a Pourbaix diagram (r2SCAN, with tabulated energies of ions and oxides) predicts that SrAl3 (Cmcm) (pH: 7) has a Gibbs free energy relative to the stable Pourbaix phases at 0 V and pH 7 of 4.49 eV per atom and a proportion of atoms other than O and H forming aqueous or gaseous species at 0 V and pH 7 of 25 %.